formula & space group & system & method & remark & result & measured \\
\hline
CaNbF6 & P-1 & - & r2SCAN shifted to the HSE06 gap & - & calculated offset of the absorption onset above the band gap 0.11 eV; photon energy at which the direct absorption coefficient reaches 10 μm⁻¹ 2.38 eV; direct-transition absorption coefficient α(589 nm) 0.00 per μm; maximum theoretical PV efficiency for a 0.5-micrometer-thick absorber (direct absorption only) 3.3 % & - \\
WFe4 intermetallic & I4/mmm & - & TM & - & magnetic moment 1.7 Bohr magnetons per atom & - \\
PdAl2 & Fm-3m & - & OFR2 & doubtful & electronic DOS in a window of about ±0.4 eV centered on the Fermi energy 0.351 states/eV per atom & - \\
copper germanium sulfide (Cu2GeS3) & Cm & Cm atomic arrangement & MS0 & doubtful: it includes the strain energy of another functional's geometry & formation enthalpy -0.2 eV per atom & Cu2GeS3 (Cc): formation enthalpy -0.369 eV per atom (by electromotive force measurements) \\
ruthenium tetroxide (RuO4) & C2/c & - & GW (G₀W₀@PBEsol) & - & calculated E_g (direct) 4.844 eV & - \\
C3H16N2O8P2 & C2/c & - & r2SCAN+rVV10 & - & cell volume per atom 8 Å^3/atom & volume 8.12 Å³/atom (diffraction) \\
lithium hydride (LiH) & R3m & biaxial ε_∥ = -1.5%, (0001) plane & r²SCAN & - & strain along the (0001) plane normal -0.291 % & - \\
RbOH·H2O & Cmc2_1 & Rb vacancy defect (VRb) & r2SCAN with HSE06 band edges & further charges may be stable & unpaired-electron count n_unp at a net charge of 0 1; unpaired-electron count n_unp at a net charge of -1 0.00 & - \\
lithium tantalum oxide (Li5TaO5) & C2/c & - & HSE06 & - & electronic dielectric constant 2.93; optical index n 1.71; birefringence 0.060; reflectivity below the band gap 0.069; electronic polarizability volume 10.6 Å³ per formula unit & - \\
TlBr2Cl & Pnna & - & r2SCAN+rVV10 & - & electron effective mass along b 0.55 m_0; electron effective mass along c 0.63 m_0; electron effective mass along the a axis 0.64 m_0 & - \\
C2H7N3O3 & Pna21 & - & r2SCAN+rVV10 & - & hole effective mass along b 2.5 m_0; hole effective mass along c 38 m_0 & - \\
calcium palladium antimonide (Ca2PdSb2) & C2/m & antimony-121 Mössbauer spectra & r2SCAN+rVV10 & - & mean isomer shift δ with respect to InSb 0.84 mm/s & - \\